DFT results

DFT-r2SCAN gives the Y-Ag-Al compound YAg4Al2 (I4/mmm) an energy above hull (E_hull) of 38 meV per atom, an energy of cohesion of 3.51 eV atom⁻¹, a DOS at the Fermi level of 0.38 per eV per atom, a bare Sommerfeld coefficient of 6.23 mJ/(mol K²) and a density of 7.46 g/cc. DFT-r2SCAN predicts that corundum-type Mg4Nb2O9 has an isochoric heat capacity C_V at T = 50 K of 21 J/(mol K), an isochoric heat capacity C_V at T = 100 K of 86 J/(mol K), an isochoric heat capacity C_V at T = 200 K of 210 J/(mol K), an isochoric heat capacity C_V at T = 298 K of 276 J/(mol K), an isochoric heat capacity C_V at T = 600 K of 344 J/(mol K) and an isochoric heat capacity C_V at T = 1000 K of 363 J/(mol K). r²SCAN+rVV10, quasi-harmonic to first order, at constant pressure, with the electrons' part, if any gives the iridium antimonide IrSb2 (P2_1/c) a r2SCAN-calculated heat capacity Cp at 300 K of 71.7 J/(mol K). DFT-r2SCAN predicts that the silver platinum gold oxide AgPtAuO4 (Imma) has an energy above hull (E_hull) of 97 meV per atom, an energy of cohesion of 3.63 eV atom⁻¹, a DOS at the Fermi level of 0.29 per eV per atom, a bare Sommerfeld coefficient of 4.69 mJ/(mol K²), a density of 9.82 g/cc and an E_form (SOC) of -0.320 eV atom⁻¹. PBEsol+DMFT gives the Mo-Cu-Co compound MoCu3Co2 (P-6m2) an electronic heat capacity coefficient of 78.30 mJ/(mol K²). PET-MAD, harmonic, on a structure that the potential relaxed and DFT didn't predicts that TiSbCO5 (C2/m) has an edge ratio ν_high/ν_low of the lowest-lying vibrational band gap predicted by an ML potential (1 for a gapless spectrum) of 1.05, an E_ZP (ML potential) of 82.8 meV per atom and a MLIP vibrational entropy S_vib at 298 K of 155.2 J/(mol K). r²SCAN+U predicts that the zinc cobalt fluoride ZnCo2F6 (P-31m) has an isochoric heat capacity C_V at T = 50 K of 29.7 J/(mol K), an isochoric heat capacity C_V at T = 100 K of 89.1 J/(mol K), an isochoric heat capacity C_V at T = 200 K of 163.8 J/(mol K), an isochoric heat capacity C_V at T = 298 K of 192.6 J/(mol K), an isochoric heat capacity C_V at T = 600 K of 216.0 J/(mol K) and an isochoric heat capacity C_V at T = 1000 K of 221.4 J/(mol K). DFT-r2SCAN gives the Ti-Nb-Au compound Ti3Nb3Au (P-1) an energy above hull (E_hull) of 104 meV per atom, an energy of cohesion of 5.37 eV atom⁻¹, a DOS at the Fermi level of 1.03 per eV per atom, a bare Sommerfeld coefficient of 17.01 mJ/(mol K²), a density of 8.51 g/cc and an E_form (SOC) of -0.133 eV atom⁻¹. PBEsol+DMFT predicts that the titanium tungsten tantalum carbide TiWTaC3 (Imm2) has an electronic heat capacity coefficient of 4.842 mJ/(mol K²). PBEsol+DMFT gives the Cr-Mn-Ni compound CrMn2Ni (Fm-3m) an electronic heat capacity coefficient of 60.08 mJ/(mol K²). DFT-r2SCAN predicts that CaY2Pt (Cmcm) has an energy above hull (E_hull) of 87 meV per atom, an energy of cohesion of 4.66 eV atom⁻¹, a DOS at the Fermi level of 0.91 per eV per atom, a bare Sommerfeld coefficient of 8.56 mJ/(mol K²), a density of 5.98 g/cc and an E_form (SOC) of -0.652 eV atom⁻¹. r²SCAN+rVV10 gives the barium scandium arsenide Ba2ScAs2 (Ibam) an energy above hull (E_hull) of 35 meV per atom, an energy of cohesion of 4.28 eV atom⁻¹, a DOS at the Fermi level of 0.41 per eV per atom, a bare Sommerfeld coefficient of 4.90 mJ/(mol K²) and a density of 4.85 g/cc. r²SCAN+rVV10, harmonic gives ThOSe (P4/nmm) a maximum phonon wavenumber at the r2SCAN level of 566 cm-1, a phonon entropy at 298 K calculated with r2SCAN of 90.3 J/(mol K), a frequency of the most unstable phonon mode from r2SCAN (negative, or 0 if all modes are stable) of 0 cm-1 and a harmonic lattice heat capacity per unit volume C_V/V at 298 K (r2SCAN including dispersion) of 1.951 MJ/(m³·K). When it is measured, the standard entropy is 93.5 J/(mol K) (PbFCl type, 298.15 K, calorimetry). r²SCAN, harmonic, at constant volume predicts that the Fe-Co compound FeCo6 (R-3) has a C_V(298 K) from r2SCAN harmonic phonons of 160.3 J/(mol K). DFT-r2SCAN gives the La-Pd-In-Sn compound La2Pd3InSn4 (P-4m2) an energy above hull (E_hull) of 27 meV per atom, an energy of cohesion of 4.34 eV atom⁻¹, a DOS at the Fermi level of 0.36 per eV per atom, a bare Sommerfeld coefficient of 8.5 mJ/(mol K²), a density of 8.34 g/cc and an E_form (SOC) of -0.780 eV atom⁻¹. DFT-r2SCAN predicts that L10 PdPt has an energy above hull (E_hull) of 8 meV per atom, an energy of cohesion of 4.92 eV atom⁻¹, a DOS at the Fermi level of 1.62 per eV per atom, a bare Sommerfeld coefficient of 7.64 mJ/(mol K²), a density of 16.61 g/cc and an E_form (SOC) of -0.040 eV atom⁻¹. DFT-r2SCAN predicts that rock-salt RbH (remark: doubtful) has a mean linear expansion coefficient α at 300 K of 35.64 ppm/°C, a Grüneisen parameter at 300 K of 1.091, a heat capacity at 300 K under constant pressure of 40.22 J/(mol K) and a 298.15 K entropy of 62.84 J/(mol K). DFT-r2SCAN predicts that the La-Zr-Co compound La2ZrCo9 (R-3m) has an energy above hull (E_hull) of 139 meV per atom, an energy of cohesion of 4.64 eV atom⁻¹, a DOS at the Fermi level of 0.95 per eV per atom, a bare Sommerfeld coefficient of 27.0 mJ/(mol K²) and a density of 8.38 g/cc. r²SCAN+rVV10, harmonic predicts that Ca3CdZnAs2S2 (R3m) has a r2SCAN ratio of the top to the bottom of the first phonon gap (1 if gapless) of 1, a zero-point energy (r2SCAN) of 30.6 meV per atom and a phonon entropy at 298 K calculated with r2SCAN of 304.2 J/(mol K). DFT-r2SCAN gives post-perovskite CaRuO3 (remark: doubtful: a missing or small moment may come from starting with too little spin, or none) a mean linear expansion coefficient α at 300 K of 8.426 ppm/°C, a Grüneisen parameter at 300 K of 1.500, a heat capacity at 300 K under constant pressure of 101.70 J/(mol K) and a 298.15 K entropy of 93.70 J/(mol K). PBEsol+DMFT predicts that the (001) surface plane of Ti-Rh compound Ti3Rh (Cmcm) (t_film = 13.1 Å) has an electronic heat capacity coefficient of 14.328 mJ/(mol K²). DFT-r2SCAN predicts that CoNi4Ru (C2/m) has an energy above hull (E_hull) of 65 meV per atom, an energy of cohesion of 4.88 eV atom⁻¹, a DOS at the Fermi level of 0.68 per eV per atom, a bare Sommerfeld coefficient of 9.60 mJ/(mol K²) and a density of 9.71 g/cc. DFT-r2SCAN predicts that ThFePN (P4/nmm) has an energy above hull (E_hull) of 0.0 meV per atom, an energy of cohesion of 6.02 eV atom⁻¹, a DOS at the Fermi level of 0.04 per eV per atom, a bare Sommerfeld coefficient of 0.36 mJ/(mol K²), a density of 8.11 g/cc and an E_form (SOC) of -1.320 eV atom⁻¹. DFT-r2SCAN gives the niobium nickel phosphide NbNiP2 (Pnma) an energy above hull (E_hull) of 11 meV per atom, an energy of cohesion of 5.27 eV atom⁻¹, a DOS at the Fermi level of 0.31 per eV per atom, a bare Sommerfeld coefficient of 2.96 mJ/(mol K²) and a density of 6.46 g/cc. In the lab, it shows a density of 6.25 g/cm³ (orthorhombic, directly measured density). r²SCAN+rVV10 predicts that non-crystalline 88.3HfO2–11.7La2O3 (mol%) (remark: a learned potential made the glass) has a phonon entropy at 300 K of 2.60 k_B per atom and a vibrational zero-point energy of 63.9 meV per atom. PBEsol+DMFT gives the Co-Pd compound Co4Pd (Immm) an electronic heat capacity coefficient of 86.45 mJ/(mol K²). PET-MAD, harmonic, at constant volume, on a structure that the potential relaxed and DFT didn't predicts that the lanthanum scandium germanide La3ScGe3 (R3c) has a harmonic phonon heat capacity at 298 K calculated with a machine-learned potential of 169.4 J/(mol K). DFT-r2SCAN predicts that the lead molybdenum oxide Pb2MoO5 (C2/m) has a vibrational entropy S_vib at T = 50 K of 43.2 J/(mol K), a vibrational entropy S_vib at T = 100 K of 99.2 J/(mol K), a vibrational entropy S_vib at T = 200 K of 183.2 J/(mol K), a vibrational entropy S_vib at T = 298 K of 243.2 J/(mol K), a vibrational entropy S_vib at T = 600 K of 365.6 J/(mol K) and a vibrational entropy S_vib at T = 1000 K of 463.2 J/(mol K). Experimentally, Pb2MoO5 (C2/m) has a standard entropy of 245 J/(mol K) (powder, 298.15 K, integrated low-temperature heat capacity). DFT-PBEsol predicts that half-Heusler YNiBi has a min. optical phonon freq. at Γ (imag. as negative) of 152.3 cm-1, a mean linear expansion coefficient α at 300 K of 11.40 ppm/°C, a Grüneisen parameter at 300 K of 1.685, a heat capacity at 300 K under constant pressure of 73.20 J/(mol K) and a 298.15 K entropy of 112.11 J/(mol K). PBEsol+DMFT predicts that the (010) surface plane of Nb-Pd compound Nb3Pd (Cmmm) (t_film = 8.7 Å) has an electronic heat capacity coefficient of 12.880 mJ/(mol K²). DFT-r2SCAN predicts that the Sr-Mg-Pd-Zn compound SrMgPd2Zn (I-4m2) has an energy above hull (E_hull) of 53 meV per atom, an energy of cohesion of 3.21 eV atom⁻¹, a DOS at the Fermi level of 0.33 per eV per atom, a bare Sommerfeld coefficient of 3.95 mJ/(mol K²) and a density of 6.24 g/cc. DFT-r2SCAN gives the Y-Sc-Ru-Pt compound YScRuPt (P4mm) an energy above hull (E_hull) of 43 meV per atom, an energy of cohesion of 5.95 eV atom⁻¹, a DOS at the Fermi level of 0.25 per eV per atom, a bare Sommerfeld coefficient of 2.36 mJ/(mol K²), a density of 9.62 g/cc and an E_form (SOC) of -0.902 eV atom⁻¹.